DFT results

Q: What does r²SCAN+U give for Sr39LaCu15HgO64 (P1)?
A: The volume per atom is 14.3 Å³/atom.

Task: estimate the r²SCAN result for LaRuAsN (P4/nmm).
Answer: volume per atom 17.3 Å³/atom

Task: estimate the HSE result for ZrMn6GaPb5 (P-6m2) (remark: not the ground state; doubtful).
Answer: volume per atom 21.4 Å³/atom

Q: What does r²SCAN+D3(BJ)+SOC give for HgCd2SSe2 (P3m1)?
A: The volume per atom is 27.3 Å³/atom.

Q: What does r²SCAN give for LaCu2Sn2 (P4/nmm)?
A: The volume per atom is 21.5 Å³/atom.
Experiment gives it a volume of 20.94 Å³/atom (diffraction).

Task: estimate the r²SCAN+rVV10 result for Rb3AuSe2 (R-3c).
Answer: volume per atom 38.1 Å³/atom

Q: What does r²SCAN give for V2Ni4Al3Ga3 (I4/mmm)?
A: The volume per atom is 12.5 Å³/atom.

Task: estimate the rev-vdW-DF2 result for C3S8 (P-1).
Answer: volume per atom 20.0 Å³/atom
Experimentally, C3S8 (P-1) has a volume of 20.98 Å³/atom (diffraction).

Task: estimate the HSEsol result for ZrNbW2Ge2 (P4mm).
Answer: volume per atom 16.6 Å³/atom

Task: estimate the r²SCAN result for HfZrFe4 (F-43m).
Answer: volume per atom 14.7 Å³/atom

Q: What does r²SCAN+rVV10 give for K5Se3 (I4/m)?
A: The volume per atom is 30.7 Å³/atom.

Q: What does r²SCAN give for NpIr2Si2 (P4/nmm) (+1.5% uniaxial deformation along [001]) (remark: not the ground state)?
A: The volume per atom is 16.8 Å³/atom.

Q: What does LDA give for MgPtCu2 (P4/mmm)?
A: The volume per atom is 12.9 Å³/atom.

Task: estimate the r²SCAN+rVV10 result for TaCo5 (Cmmm).
Answer: volume per atom 11.5 Å³/atom

Q: What does r²SCAN give for MgGeP2 (magnesium germanium phosphide) (P-4m2)?
A: The volume per atom is 22.0 Å³/atom.

Q: What does GGA-PBEsol give for PbSiCSn (C2) (remark: doubtful: it relaxed to a cell whose proportions differ from the given one's by over 8%)?
A: The volume per atom is 20.8 Å³/atom.

Q: What does r²SCAN give for Cd2Mg4S2Te3Se (Cm)?
A: The volume per atom is 29.1 Å³/atom.

Task: estimate the r²SCAN result for chalcopyrite zinc silicon arsenide (+1.2% uniaxial deformation along [001]).
Answer: volume per atom 21.6 Å³/atom

Task: estimate the r²SCAN result for Cu2TlAlSe4 (Aem2).
Answer: volume per atom 23.7 Å³/atom

Task: estimate the r²SCAN result for Ba3V2O8 (R-3m).
Answer: volume per atom 15.9 Å³/atom
In experiments on Ba3V2O8 (R-3m), the volume is 15.70 Å³/atom (diffraction).

Task: estimate the GGA-PBEsol result for Fe2Co5NiPd4 (Cm).
Answer: volume per atom 12.1 Å³/atom

Task: estimate the optB88-vdW result for PdSe2 (palladium diselenide) (P21/c).
Answer: volume per atom 22.4 Å³/atom
In experiments on PdSe2 (Pbca), the volume is 21.20 Å³/atom (diffraction).

Task: estimate the r²SCAN result for Zr9Pt11 (I4/m).
Answer: volume per atom 18.5 Å³/atom
As measured, Zr9Pt11 (I4/m) has a volume of 18.26 Å³/atom (diffraction).

Q: What does MACE-MPA-0 (machine-learned potential) give for Cu4In2SnSb (Pm)?
A: The volume per atom is 18.7 Å³/atom.